Calculated properties

crystal; space group; case; functional; remark; result; lab value
VCa₃N₃; Cmcm; -; r²SCAN; -; volume 15.8 Å³/atom; volume 16.04 Å³/atom (diffraction)
MoRhNi; P63/mmc; -; HSE; doubtful; bulk modulus 266 GPa; -
Y2(CO3)3; I213; -; r²SCAN; -; specific heat at 300 K 0.602 J/(g K); -
Mg₆LuKS₈; R3̄m; -; HSE; -; "calculated least direct gap 3.91 eV; density 2.73 g/cm³; energy above competing phases 26 meV/atom"; -
Pt₄TiMg₃; P4/mmm; -; r²SCAN; -; states at the Fermi level 0.40 per eV per atom; -
InMoO4; Cmmm; -; r2SCAN+U; the magnetic order is undecided; net moment 0.17 μB/atom; -
CaLa2Fe3C6; Amm2; -; r²SCAN; -; volume 13.9 Å³/atom; -
NiMn₂Ti₃P₆O₂₄; R3; at 600 K; r2SCAN+U; -; "lattice thermal conductivity within one 100 nm grain (a) 1.6 W/(m K); lattice thermal conductivity within one 100 nm grain (b) 1.6 W/(m K); lattice thermal conductivity within one 100 nm grain (c) 1.4 W/(m K)"; -
Ta₂ZrN; P4/nmm; -; r²SCAN; -; "electron phonon coupling lambda 0.56; three lowest branches share of lambda 31 %; superconducting temperature 2.0 K; superconducting temperature anisotropic 2.4 K; superconducting temperature by McMillan's formula 2.3 K; superconducting temperature by Allen and Dynes formula 2.3 K"; -
Tl₂CsTeSe; P2₁/m; -; r2SCAN+rVV10; -; "mean Bader charge (Cs) 0.77 e; mean Bader charge (Tl) 0.42 e; mean Bader charge (Te) -0.66 e; mean Bader charge (Se) -0.95 e"; -
Pt₄CaP₆; C2/c; -; r2SCAN shifted to the HSE06 gap; -; "refractive index at 589 nm (nearly perpendicular to the ab plane) 4.49; refractive index at 589 nm (at 6° from a) 4.49; refractive index at 589 nm (along b) 4.62"; -
Ag₃Sr₂Ge; Pmm2; -; r²SCAN; -; "plasma frequency 4.14 eV; rms Fermi velocity 6.63 ×10⁵ m/s; resistivity times mean free path 20.4 ×10⁻¹⁶ Ω m²; lowest plasma frequency 3.73 eV; highest plasma frequency 4.62 eV; resistivity times mean free path along best axis 16.4 ×10⁻¹⁶ Ω m²"; -
Rb2AgAuBr6; I4/mmm; -; r2SCAN+rVV10; -; mean electron mass 0.32 m_e; -
SnV₂Ta; P4/mmm; -; r²SCAN; -; resistivity times mean free path along worst axis 23.7 ×10⁻¹⁶ Ω m²; -
VFeCoGe; F-43m; -; r²SCAN; -; "interband ε2 (0.5 eV) 6.9; interband ε2 (0.75 eV) 29; interband ε2 (1 eV) 19; interband ε2 (1.25 eV) 13; interband ε2 (1.5 eV) 22; interband ε2 (2 eV) 49"; -
XA-type CoFe₂Si; -; -; r²SCAN; -; volume 10.8 Å³/atom; -